Computed values

- trigonal CaMg2Bi2 (P-3m1): r2SCAN0 lattice constant a 4.731 Å, lattice constant c 7.694 Å [lab value: a = 4.724 Å (trigonal CaAl2Si2-type, 300 K, powder XRD)]
- tetragonal TiNi3Zn2 (P4/mmm): DFT (r2SCAN) lattice constant a 2.771 Å, lattice constant c 9.473 Å, density 8.101 g/cm³, mean distance to the nearest neighbour 2.501 Å
- ZrAg4, (110) slab, about 14 Å thick ({210} on the underlying cubic axes): DFT (PBEsol) lattice constant a 4.080 Å, lattice constant b 9.236 Å, mean distance to the nearest neighbour 2.863 Å, height between the outermost atoms 12.84 Å
- Al4PAs3 (Pmm2), -4.5% uniaxial strain along [001]: DFT (r2SCAN) lattice constant a 4.040 Å, lattice constant b 8.082 Å, lattice constant c 5.365 Å, density 3.447 g/cm³, mean distance to the nearest neighbour 2.406 Å, shortest distance from As to its first shell of neighbours 2.438 Å
- tetragonal PtPd2Al (I4/mcm): DFT (r2SCAN) lattice constant a 5.390 Å, lattice constant c 8.023 Å, density 12.39 g/cm³, mean distance to the nearest neighbour 2.566 Å
- orthorhombic Ti2CuAl (Pmmm), at 16 GPa: DFT (r2SCAN) lattice constant a 2.762 Å, lattice constant b 3.834 Å, lattice constant c 10.23 Å, density 5.707 g/cm³, mean distance to the nearest neighbour 2.498 Å, shortest distance from Ti to its first shell of neighbours 2.428 Å
- tetragonal CoCuGa2 (I-4m2): DFT (r2SCAN) lattice constant a 3.528 Å, lattice constant c 7.933 Å, density 8.807 g/cm³, mean distance to the nearest neighbour 2.495 Å
- orthorhombic Na2AuSb (Cmcm), P_Sb defect, 1 in 8: DFT (r2SCAN) lattice constant a 9.175 Å, lattice constant b 7.468 Å, lattice constant c 5.854 Å, mean distance from the doped site to its 2 nearest neighbours 2.400 Å, change in volume per atom -2.039 %
- monoclinic Sr2SnPbSi (Pm), +2.4% biaxial strain in the (010) plane: DFT (r2SCAN) lattice constant a 4.274 Å, lattice constant b 4.699 Å, lattice constant c 8.347 Å, density 5.418 g/cm³, mean distance to the nearest neighbour 2.998 Å, shortest distance from Pb to its first shell of neighbours 2.736 Å
- orthorhombic Cr2Fe (Fmmm): DFT (PBEsol) lattice constant a 2.853 Å, lattice constant b 3.894 Å, lattice constant c 11.87 Å, density 8.048 g/cm³, mean distance to the nearest neighbour 2.414 Å, shortest distance from Fe to another atom 2.414 Å
- hexagonal Sc4InAl (P-6m2): DFT (r2SCAN) lattice constant a 4.963 Å, lattice constant c 6.236 Å, density 4.015 g/cm³, mean distance to the nearest neighbour 2.923 Å
- rhombohedral WRu3Si4 (R3): DFT (r2SCAN) lattice constant a 6.701 Å, lattice constant c 8.228 Å, density 9.333 g/cm³, mean distance to the nearest neighbour 2.391 Å, shortest distance from W to its first shell of neighbours 2.454 Å, longest distance from W to its first shell of neighbours 2.892 Å
- rhombohedral CsLaTe2 (R3m), S_Te defect (site 1 of 2), 1 in 14: DFT (r2SCAN) lattice constant a 4.716 Å, lattice constant c 26.98 Å, mean distance from the doped site to its 3 nearest neighbours 2.923 Å, change in volume per atom -1.758 %
- magnesium aluminium oxide spinel (Fd-3m), Er_Mg defect, 1 in 8: DFT (PBEsol) lattice constant a 8.163 Å, mean distance from the doped site to its 4 nearest neighbours 2.110 Å, change in volume per atom 2.116 %
- monoclinic Ni2Ag2Cu3Al3 (Cm), at 9 GPa: DFT (r2SCAN) lattice constant a 12.27 Å, lattice constant b 3.827 Å, lattice constant c 5.937 Å, density 7.719 g/cm³, mean distance to the nearest neighbour 2.386 Å, shortest distance from Cu to its first shell of neighbours 2.294 Å
- pyrite-type magnesium dioxide: hybrid DFT (HSE06) lattice constant a 4.834 Å, density 3.312 g/cm³, mean distance to the nearest neighbour 1.667 Å, shortest distance from O to its first shell of neighbours 1.460 Å, longest distance from O to its first shell of neighbours 1.460 Å [lab value: density = 3.3 g/cm³; MgO2 (Pa-3): a = 4.839 Å (nanostructure, powder XRD matched to a JCPDF card)]
- MgMnIn4Se8 (R3m), I substituting for Se (next to 4 In), 1 in 16: DFT (r2SCAN) (remark: not the ground state) lattice constant a 8.055 Å, lattice constant c 19.57 Å, mean distance from the doped site to its 4 nearest neighbours 3.275 Å, change in volume per atom 1.273 %
- monoclinic Nb4Rh5As5 (C2), Fe_Rh defect (7-fold site), 1 in 10: DFT (r2SCAN) lattice constant a 13.11 Å, lattice constant b 5.933 Å, lattice constant c 9.283 Å, mean distance from the doped site to its 7 nearest neighbours 2.471 Å, change in volume per atom -1.225 %
- α-elemental thallium: hybrid DFT (HSE06) lattice constant a 3.559 Å, lattice constant c 5.505 Å [lab value: a = 3.46 Å (hex)]
- tetragonal CuZrF6 (copper(II) hexafluorozirconate) (I4/m): DFT (PBEsol) (remark: doubtful: the cells may differ in a second way, such as a distortion that only some of them made, so their differences needn't come from the stated change) lattice constant a 5.657 Å, lattice constant c 8.018 Å, mean distance to the nearest neighbour 2.000 Å
- C4H6Te2 (Fdd2): r2SCAN+D3(BJ) (remark: doubtful) lattice constant a 7.191 Å
- monoclinic CeMoO4Cl (Pc): r2SCAN+rVV10 lattice constant a 9.513 Å, lattice constant b 5.782 Å, lattice constant c 7.870 Å, cell angle β 90.04 degrees
- orthorhombic Ti3Pd4Al (Pmma): DFT (r2SCAN) lattice constant a 9.103 Å, lattice constant b 5.703 Å, lattice constant c 4.706 Å
- triclinic Hf4ZrTiN6 (P-1): DFT (r2SCAN) lattice constant a 3.184 Å, lattice constant b 5.513 Å, lattice constant c 8.400 Å